Calculated properties

monoclinic Zn3Cu6Ge in P21/m, monoclinic by DFT (r2SCAN) => states at the Fermi level 0.25 per eV per atom
amorphous Si5Te49Se46 by r2SCAN+rVV10 (remark: a learned potential made the glass; this method failed its lab check; its conductivities tend to be low) => Allen-Feldman thermal conductivity (100 K) 0.125 W/(m K), Allen-Feldman thermal conductivity (150 K) 0.130 W/(m K), Allen-Feldman thermal conductivity (200 K) 0.131 W/(m K), Allen-Feldman thermal conductivity (250 K) 0.132 W/(m K), Allen-Feldman thermal conductivity (400 K) 0.133 W/(m K), Allen-Feldman thermal conductivity (500 K) 0.133 W/(m K)
tetragonal Ir4Fe in I4/m, tetragonal by DFT (r2SCAN) => log moment slope with log volume 0.80, hydrostatic bulk modulus 318 GPa
monoclinic Y2CaSrSe4 in P2/m, monoclinic by hybrid DFT (HSE06) => calculated band gap 0.0 eV
tetragonal InAg2SrS4 in I-42m, tetragonal by DFT (r2SCAN) => resistivity times mean free path along worst axis 457 ×10⁻¹⁶ Ω m²
TaNb2Se6 in C2/m by hybrid DFT (HSE06) => sizes of the largest moments within atomic spheres (Nb) 0.26 μB
tetragonal Au4Fe in I4/m, tetragonal by DFT (r2SCAN) => magnetic moment 0.0 μB per atom; vs measured: Au4Fe (alloy, Fm-3m): saturation moment per atom 0.52 μB (saturation magnetisation at 5 K)
PAt3 in R-3, +1.5% biaxial strain in the (0001) plane, other dimensions held by DFT-PBEsol => calculated smallest direct gap 1.397 eV
CsCuO in Cmcm by DFT (r2SCAN) => volume 26 Å³ per atom; vs measured: volume 25.60 Å³/atom (diffraction)
rhombohedral Zn2Cd3Te5 in R3m, rhombohedral by WC => formation energy -0.3 eV per atom
rhombohedral Sn2Pb3S4Se in R3m, rhombohedral by DFT (r2SCAN) (remark: doubtful: the gap is so narrow that the bands may be inverted) => electron effective mass 0.11 electron masses
Bi2CoO5 in P-1 by r2SCAN+U+rVV10 => magnetic moment 0.0 μB per atom